First-principles data

| Compound | Space group | System | measured | Method | Mean atomic volume [Å³ per atom] |
|---|---|---|---|---|---|
| MnCrTiO7 | P-3 | - | - | r2SCAN+U+rVV10 | 11 |
| CdGa4P4Se | R3m, No. 160 | -0.5% strain applied along the [0001] axis | - | MACE-MPA-0 (machine-learned potential) | 22 |
| MnNiGe4 | P4/mmm, No. 123 | - | - | PET-OMat-S (machine-learned potential) | 15 |
| Cd2Zn4SeS5 | P1, No. 1 | +1% strain applied along the [001] axis | - | PBEsol | 21 |
| BaCuAlSi2S7 | P31, No. 144 | - | - | r²SCAN | 22 |
| H2Ca2O3 | P-3m1 | - | - | r2SCAN+rVV10 | 12 |
| CrPt2In | P4/mmm | -2.4% biaxial strain in the (001) plane | - | r²SCAN | 16 |
| In3AlPAs3 | R3m, No. 160 | +1.5% strain applied along the [1-100] axis | - | MACE-MPA-0 (machine-learned potential) | 27 |
| calcite-type ScBO3 | R-3c | - | volume = 9.93 Å³/atom (diffraction) | HSE06 | 10 |
| Mo9O25 | Pc, No. 7 | - | - | r2SCAN+U | 15 |
| ZrTi2Pd | P4/mmm, No. 123 | - | - | vdW-DF-C09 | 17 |
| La3Y4In4 | Immm | - | - | r²SCAN | 32 |
| Sc2Zn | I4/mmm, No. 139 | - | - | PBEsol | 20 |
| PbO2 | I41/amd, No. 141 | -3% (100) biaxial strain | unstrained PbO2 (P42/mnm): volume = 13.88 Å³/atom (diffraction) | r²SCAN | 15 |
| AuCd5 | P21/m, No. 11 | - | - | r²SCAN | 21 |
| Sc4As2Se3 | C2/m | +1.5% uniaxial strain along [010] | - | r²SCAN | 23 |
| Ca2Ni4GaGe3 | P-4m2 | - | - | r²SCAN | 16 |
| BaPt4Al | F-43m, No. 216 | - | - | optB86b-vdW | 19 |
| Ag7Cu | Fm-3m | - | - | GFN1-xTB (tight binding) | 18 |
| Ba3AgUS6 | R-3c, No. 167 | - | - | r2SCAN+rVV10 | 27 |
| Mn5PdS8 | F-43m, No. 216 | - | - | r²SCAN | 18 |
| BaEuI4 | C2/c, No. 15 | - | - | r2SCAN+rVV10 | 45 |
| Sr3Sn2MoO9 | C2/m | - | - | r2SCAN+U | 13 |
| Ca3MgAu3 | Cmcm | - | - | r²SCAN | 25 |
| BiV3O6 | Pna21 | - | - | r2SCAN+U+rVV10 | 12 |
| FeSi | P21/c | - | - | r²SCAN | 11 |
| Sc3CoNi2 | Cmmm | - | - | r²SCAN | 16 |
| TiNb2C2 | Immm | - | - | HISS+SOC | 13 |
| Ta2B | I4/mcm, No. 140 | - | volume = 13.56 Å³/atom (diffraction) | r²SCAN | 14 |
| KZnBe2F8 | R-3, No. 148 | - | - | r²SCAN | 12 |
| Na5Sn2 | R-3m, No. 166 | - | - | HSE06 | 27 |
| KCd2AcF8 | I-4m2 | - | - | r²SCAN | 15 |